DFT results

Within DFT (PBEsol), Sn3Pb3C4Ge2 (space group Pmm2) (-3% uniaxial strain along [100]) is found to have a cell volume per atom of 20.8 Å³/atom.
monoclinic Ba<sub>2</sub>GeO<sub>4</sub> (space group No. 14) was studied in r2SCAN shifted to the HSE06 gap, where its threshold energy for direct absorption of 1 per micrometer equals 5.57 eV, its computed absorption onset relative to the band gap equals 0.40 eV, its threshold energy for direct absorption of 10 per micrometer equals 6.31 eV, its direct absorption coefficient at 589 nm equals 0.00 per μm and its η<sub>max</sub> of an ideal 0.5 μm thick solar cell (direct transitions only) equals 0.0 %.
tetragonal intermetallic Mg<sub>2</sub>IrPt (space group No. 123) was studied in r2SCAN meta-GGA, where its elastic shear modulus equals 65.5 GPa, its Young modulus equals 171 GPa, its Poisson ratio (ν) equals 0.31, its theoretical density equals 12 g/cm³, its K equals 147 GPa and its A^U equals 1.4.
monoclinic zirconium gallium selenide Zr<sub>2</sub>GaSe<sub>4</sub> (space group No. 10) was studied in DFT (PBEsol), where its DOS within ~0.2 eV of E<sub>F</sub> equals 0.344 states/eV per atom.
Within HSE06+D3(BJ), CdI2-type PdTe<sub>2</sub> is found to have a lowest zone-center optical phonon frequency (negative if imaginary) of 61.90 cm-1.
In the lab, Fe3Ga (Fm-3m) shows an ordered moment of 2.5 μB (for Fe). L12 Fe<sub>3</sub>Ga (space group No. 221) was studied in r2SCAN meta-GGA, where its largest local moment equals 2.60 μ_B, its magnetization equals 1.75 T, its magnitude of the spin polarization at the Fermi level equals 48 % and its ferromagnetic stabilization energy relative to the lowest competing magnetic order equals 155 meV per magnetic atom.
Within r2SCAN+rVV10, monoclinic yttrium scandium antimonide YSc<sub>5</sub>Sb<sub>6</sub> (space group No. 12) is found to have a C46 of 19.9 GPa.
Within r2SCAN meta-GGA, tetragonal intermetallic Pa<sub>2</sub>MgIr<sub>2</sub> (space group No. 127) is found to have a ΔE<sub>f</sub> of -0.77 eV atom⁻¹.
TaP (space group I41md) was studied in r2SCAN meta-GGA, where its per-atom electron population of the occupied Ta(5d) states equals 4.2, its band center ε_5d − E<sub>F</sub> of occupied Ta states equals -3.21 eV, its per-atom electron population of the occupied P(3p) states equals 3.6 and its band center ε_3p − E<sub>F</sub> of occupied P states equals -4.41 eV.
Within r2SCAN meta-GGA, CuScHfSe4 (space group Imma) is found to have a B/G of 2.35, a longitudinal elastic wave velocity (v<sub>l</sub>) of 4.28 km s⁻¹, a shear sound velocity of 2.23 km s⁻¹, a mean sound velocity v<sub>m</sub> of 2.49 km s⁻¹, a Debye temperature of 261 K and a κ<sub>ph</sub>,min of 0.60 W/mK.
monoclinic calcium copper vanadium telluride CaCuVTe<sub>3</sub> (space group No. 11) was studied in r2SCAN+rVV10, where its net spin moment equals 0.34 Bohr magnetons per atom.
Ca3Ag2Al (space group P4/mmm) was studied in r2SCAN meta-GGA, where its optical dielectric constant (real part, 633 nm) equals -5.9 and its ε<sub>2</sub> at 633 nm equals 7.9.